First-principles data

* rhombohedral Sn3Sb4 (space group R-3m, no. 166): r2SCAN+rVV10 450 nm reflectance 86 %, 550 nm reflectance 85 %, 633 nm reflectance 85 %, 650 nm reflectance 85 %
* L21 Co2FeAl, at 600 K: r²SCAN percentage ratio of third-order to harmonic forces under classical thermal sampling 17, percentage contribution of four-phonon processes to the scattering of heat-carrying phonons 15, Wigner coherence term as a percentage of total κL 2
* Tb(OH)2Cl (space group P21/m): r²SCAN hole effective mass at 5° from the a axis 0.83 m0, effective mass of holes in the b direction 3.4 m0, m* of holes at 5° from the normal to (001) 3.9 m0
* monoclinic La2AlCrO6 (space group C2/m, no. 12): r2SCAN+U D_calc 6.63 g/cm^3
* tetragonal LaNi2AsP (space group P4/nmm, no. 129): r²SCAN unsigned quadrupole coupling constant (QCC) of As 102 MHz, highest ν_NQR(As) 51.1 MHz, electric field gradient Vzz at P 0.70 ×10²¹ V/m², η of the EFG at P 0.00
* rhombohedral Na2B6Se3 (space group R-3c, no. 167): HSE06 calculated band gap Eg 2.37 eV
* orthorhombic BaTiP2 (space group Cmme, no. 67): r²SCAN V/N 25.9 Å³ per atom
* Cs2SbHCl6 (space group Cm): r2SCAN+rVV10 hull distance 12 meV atom⁻¹, cohesive energy (E_coh) 3.02 eV per atom, D_calc 3.41 g/cm^3, heat of formation with spin-orbit effects included -1.560 eV per atom
* tetragonal BaCu2S2 (space group I4_1/amd, no. 141): r2SCAN+D3(BJ) frequency of the lowest Γ-point optical mode (negative values denote imaginary frequencies) 29.07 cm-1, mean clamped-ion dielectric constant 5.477, direction-averaged n(0) 2.340
* cubic Ge(SeO3)2 (space group Pa-3, no. 205), oxygen-site fluorine, in the growth that favours it most: r2SCAN with HSE06 band edges ΔEf(q = +1) with the Fermi energy at the VBM -1.71 eV, ΔEf(q = 0) with the Fermi energy at the VBM 1.00 eV, ΔEf(q = -1) with the Fermi energy at the VBM 5.10 eV
* cubic Cu3AsSe4 (space group P-43m, no. 215): PET-OMat-S (machine-learned potential) arithmetic mean of the Voigt and Reuss shear moduli 16.35 GPa, Hill Young's modulus EH 45.21 GPa, elastic stiffness c11 79.42 GPa, elastic stiffness c12 56.50 GPa, elastic stiffness c44 20.75 GPa, Hill-averaged Poisson ratio 0.383 [measured: Cu3AsSe4 (I-42m): shear modulus = 25.2 GPa (298 K, ultrasound), Young's modulus = 70 GPa (298 K)]
* monoclinic Ca2Y4NiGaGe4 (space group P2_1/m, no. 11): r²SCAN D_calc 5.11 g/cm^3, energy above the lowest-energy combination of other phases 100 meV atom⁻¹, cohesive energy (E_coh) 4.40 eV per atom, density of states at the Fermi energy 0.37 per eV per atom
* orthorhombic MgAuZn4 (space group Cmcm, no. 63): r²SCAN bare conduction-electron plasma energy Ep 7.06 eV, minimum unscreened plasma energy over polarizations 6.52 eV, lowest plasmon frequency 11.75 eV, −ε′/ε″ (633 nm) 1.1, αs (opaque sample) 18 %, visible light transmittance of a 10 nm film 17 %
* Ag5Te4 (space group I4/m): r²SCAN lightness in the CIE L*a*b* color space 68, CIELAB a* -6, CIELAB b* 4, colour coordinate C* (CIELAB) 7
* orthorhombic Sc2Mo (space group Cmcm, no. 63), (001) facet: r²SCAN specific surface energy 0.83 J/m2
* orthorhombic CoTeI (space group Pmmn, no. 59): HSE06 (remark: doubtful: it includes the strain energy of another functional's geometry) formation energy per atom -0.24 eV per atom
* Ti12Sn3Bi (space group Pmmm): r²SCAN total magnetic moment per atom 0.84 μB/atom
* CaTl2O2 (space group R-3m): PET-OMAD-S+D3(BJ) (machine-learned potential) frequency of the lowest Γ-point optical mode (negative values denote imaginary frequencies) 38.71 cm-1, average κL at 300 K 3.650 W m⁻¹ K⁻¹, lattice thermal conductivity perpendicular to the c axis at 300 K 4.831 W m⁻¹ K⁻¹, lattice thermal conductivity parallel to c (300 K) 1.290 W m⁻¹ K⁻¹, average lattice thermal conductivity of the isotopically pure crystal at 300 K 3.674 W m⁻¹ K⁻¹
* orthorhombic LaOS (space group Cmce, no. 64): r2SCAN+SOC undoped conductivity σ divided by scattering time τ at 900 K 0.00028 ×10¹⁸ per Ω m s
* a-Ca0.9Ta0.1O1.15/GaN interface: r2SCAN with hybrid band edges (remark: a learned potential made the glass) band offset VBM(GaN) − VBM(Ca0.9Ta0.1O1.15) 0.526 eV
* GaCl (space group Cmcm), +1.6% uniaxial strain along [001]: PET-OMat-S+D3(BJ) (machine-learned potential) (remark: doubtful: it relaxed to a cell whose proportions differ from the given one's by over 8%) frequency of the lowest Γ-point optical mode (negative values denote imaginary frequencies) 61.76 cm-1
* hexagonal LaTa7O19 (space group P-6c2, no. 188): r²SCAN elastic shear modulus 36 GPa, Young's modulus 103 GPa
* Mn2Rh (space group Cmcm): r²SCAN max. atomic moment 3.78 Bohr magnetons, spontaneous magnetization 0.00 T, Fermi-level spin polarization magnitude 0.00 %, energy advantage of parallel spin alignment over the best alternative arrangement -288 meV per magnetic atom
* tetragonal PtAu2Zn (space group P4mm, no. 99), on the lattice of NiAu2Zn: PBEsol basal-plane ρe-ph at 300 K 4.109 μΩ·cm, phonon-limited resistivity along the c axis at 300 K 3.660 μΩ·cm, electron-phonon coupling parameter 0.175, electron mean free path (EMFP) at 300 K 28.83 nm
* tetragonal Y2RhAu (space group P4/mmm, no. 123): r²SCAN ε2^inter(3 eV) 7.3, ε2^inter(5 eV) 9.3
* monoclinic La3Au3BiSb3 (space group C2, no. 5): r2SCAN's bands fitted to HSE06's (with spin-orbit coupling) SOC-included HSE06 gap of the input bands 0.64 eV
* rhombohedral ordered Cd0.2Zn0.8S (space group R3m, no. 160): r²SCAN frequency of the lowest Γ-point optical mode (negative values denote imaginary frequencies) 37.79 cm-1
* orthorhombic RbTlSnTeS2 (space group Pnma, no. 62), (001) facet: r2SCAN+rVV10 valence band maximum below the vacuum level 4.43 eV
* monoclinic CrFe2As6 (space group P2/m, no. 10): r²SCAN calculated band gap Eg 0.00 eV
* L21 TiAu2In: r²SCAN V/N 18.0 Å³ per atom [measured: volume = 17.38 Å³/atom (diffraction)]
* tetragonal W2FePt9 (space group P4/mmm, no. 123): PBEsol (remark: without LO-TO splitting) highest phonon wavenumber at q = 0 (without LO–TO splitting) 189 cm-1
* orthorhombic W2O3(PO4)2 (space group Pnma, no. 62), at 300 K: r²SCAN lattice thermal conductivity κL in the a direction 1.9 W m⁻¹ K⁻¹, κL,b 4.9 W m⁻¹ K⁻¹, κL along c 2.2 W m⁻¹ K⁻¹